DFT results

tetragonal K₃(SeO₄)F in I4/mcm, no. 140 by r²SCAN => calculated band gap 4.95 eV
cubic Li₃Sb in Fm-3m, no. 225 by r²SCAN => volume 17.5 Å³/atom; vs lab value: volume 17.64 Å³/atom (diffraction)
hexagonal Mg₂Ir₃Si in P6₃/mmc, no. 194 by GGA-PBEsol => density 11.85 g/cm³, states at Fermi level 0.65 per eV per atom
rhombohedral Tl₄Ba₃Se₅ in R-3m, no. 166 by r2SCAN+rVV10 => volume 34.9 Å³/atom